DFT results

Ru₂WO₆ (space group P2₁/c) | r2SCAN+U | total magnetic moment per atom 0.00 μB per atom
CaPbSeO₆ (space group P312) | r2SCAN | formation energy per atom -1.40 eV per atom
ordered ScFeSi₀.₇₅Ge₀.₂₅ (space group Pm) | PBEsol+DMFT | largest persistent d-electron local moment in the paramagnet 0.539 μB | maximum short-time (τ = 0) d-shell moment 1.797 μB | quasiparticle mass enhancement factor m*/mb 1.385
CeTa₃O₉ (space group C2/m) | r2SCAN+U | mean Bader atomic volume of cerium 17.2 Å^3 | mean Bader atomic volume of tantalum 8.9 Å^3 | mean Bader atomic volume of oxygen 12.5 Å^3
film of Co(101̄0) [P6₃/mmc] on PtSi(101) [Pnma] | r2SCAN+rVV10 | ideal work of separation 3.86 J/m^2 | shortest interatomic distance across the interface 2.20 angstrom | work function difference (film minus the substrate) -0.300 eV
TaCo₂Al (space group Fm3̄m), +1% equibiaxial strain in (110) | OFR2 | total magnetic moment per atom 0.50 μB per atom; vs observed: unstrained TaCo2Al (Fm-3m): saturation moment per atom = 0.375 μB
FeNi₂Al₃ (space group P4/mmm) | r2SCAN | average Bader charge of Fe -2.06 e | average Bader charge of Ni -1.75 e | average Bader charge of Al 1.86 e
TlCuSe2 (space group I-42d) | r2SCAN | average Bader charge of Tl 0.70 e | average Bader charge of Cu 0.44 e | average Bader charge of Se -0.57 e